Simulation summary

Within PET-OMAD-S (machine-learned potential), ScPt7 in Fm-3m, no. 225 is found to have a volume of 15 Å³/atom.
Within DFT (LDA), ScRhPd2 in P4/mmm, no. 123 is found to have a volume of 15 Å³/atom.
Within PBEsol+D3(BJ), Sr2SnO4 in Pbam is found to have a volume of 14 Å³/atom.
Ag4SnSe5 in I4/m, no. 87 was studied in MACE-MPA-0 (machine-learned potential), where its volume equals 22 Å³/atom.
Within DFT-HSE06, In2AsP in Cm, no. 8 is found to have a volume of 27 Å³/atom.
Within r2SCANh, PbZn31O16S16 in C2, no. 5 is found to have a volume of 15 Å³/atom.
Cu3TaSSe3 in R3m, no. 160 was studied in PET-OMat-S+D3(BJ) (machine-learned potential), where its volume equals 21 Å³/atom.
PdPb2 in I4/mcm, no. 140 was studied in vdW-DF2, where its volume equals 28 Å³/atom. As measured, it has a volume of 22.95 Å³/atom (diffraction).
Cr2IrSe5 in P-1, no. 2 was studied in r2SCAN+rVV10, where its volume equals 20 Å³/atom.
Within r2SCAN+rVV10, C10Cl8 in P21/c is found to have a volume of 17 Å³/atom. Experiment gives C10Cl8 (P21/c) a volume of 17.48 Å³/atom (100 K, diffraction).
Within r2SCAN+rVV10, Mg2In2SeS4 in P-3m1, no. 164 is found to have a volume of 23 Å³/atom.
Within DFT (LDA), CaO3 in Aea2, no. 41 (+0.5% biaxial strain parallel to (001)) is found to have a volume of 11 Å³/atom.
Within DFT-r2SCAN, Li2CaGeO4 in I-42m, no. 121 is found to have a volume of 11 Å³/atom. Measurements on Li2CaGeO4 (I-42m) find a volume of 10.89 Å³/atom (diffraction).
Within r2SCAN+rVV10, CsRbWS4 in P2_1/m, no. 11 is found to have a volume of 31 Å³/atom.
Y6P2SbAs3 in Cm, no. 8 was studied in DFT-r2SCAN, where its volume equals 25 Å³/atom.
SrZn2Ti2O7 in Imm2, no. 44 was studied in DFT-r2SCAN, where its volume equals 12 Å³/atom.